crystal & space group & system & observed & functional & remark & result \\
\hline
MgTi$_2$O$_2$(PO$_4$)$_2$ & P2$_1$/c & point defect $\mathrm{Vac_{Mg}}$ & - & hybrid DFT (HSE06) & - & trap level E$_t$ − E$_v$ (4+/3+) 0.64 eV; trap depth E$_c$ − E$_t$ (4+/3+) 4.42 eV; trap level E$_t$ − E$_v$ (3+/2+) 0.76 eV; trap depth E$_c$ − E$_t$ (3+/2+) 4.30 eV; trap level E$_t$ − E$_v$ (2+/+) 0.89 eV; trap depth E$_c$ − E$_t$ (2+/+) 4.17 eV \\
KLi$_2$Np$_3$S$_8$ & R3m & - & - & r2SCAN+rVV10 & - & net spin moment 0.57 Bohr magnetons per atom \\
K3AuSe2 & R-3c & - & volume 34.49 Å³/atom (diffraction) & r2SCAN+rVV10 & - & V/N 34.0 Å³ per atom \\
VCr3Mn2 & Cm & - & - & DFT (r2SCAN) & - & V/N 13.5 Å³ per atom \\
Pb3ZrTi2O9 & Pmm2 & Ti vacancy & - & r2SCAN with HSE06 band edges & - & ZPL position for electron capture by a center of charge 0 2.63 eV; reorganization energy for electron capture by the q = 0 defect 1.14 eV; average vibrational quantum for electron capture by a centre of charge 0 103 meV; luminescence peak if a centre of charge 0 captures an electron radiatively 1.50 eV; 300 K emission peak width (FWHM) for capture of a CBM electron by the 0 charge state 0.82 eV \\
EuIr2Si2 & I4/mmm & - & volume 16.78 Å³/atom (diffraction) & HSEsol & - & V/N 16.8 Å³ per atom \\
Y$_3$C & R-3m & - & - & DFT (r2SCAN) & - & volume magnetization μ$_{0M}$ 0.11 T; spin polarization at the Fermi level 64 % \\
paracelsian-type SrGa$_2$Si$_2$O$_8$ & - & point defect $\mathrm{Vac_{Sr}}$ & - & hybrid DFT (HSE06) & further charges may be stable & trap level E$_t$ − E$_v$ (0/−) 0.84 eV; trap depth E$_c$ − E$_t$ (0/−) 5.13 eV; trap level E$_t$ − E$_v$ (−/2−) 1.47 eV; trap depth E$_c$ − E$_t$ (−/2−) 4.49 eV \\
TlInO$_2$(OH)$_2$ & Pm & - & - & r2SCAN+rVV10 & - & calculated VBM–CBM gap 1.25 eV \\
Tl3ScCr2Se6 & C2/m & - & - & DFT (r2SCAN) & - & net spin moment 0.50 Bohr magnetons per atom \\
glassy zinc gallium oxide (Zn$_{0.63}$Ga$_{0.37}$O$_{1.185}$) & - & - & - & r2SCAN+rVV10 & a learned potential made the glass; this method failed its lab check; its conductivities tend to be low & κ$_{AF}$(100 K) 0.470 W m-1 K-1; κ$_{AF}$(150 K) 0.595 W m-1 K-1; κ$_{AF}$(200 K) 0.676 W m-1 K-1; κ$_{AF}$(250 K) 0.730 W m-1 K-1; κ$_{AF}$(400 K) 0.814 W m-1 K-1; κ$_{AF}$(500 K) 0.839 W m-1 K-1 \\
NaSr2LaSe4 & P2/m & -0.5% biaxial strain in the (001) plane & - & MS1 & - & calculated VBM–CBM gap 1.96 eV \\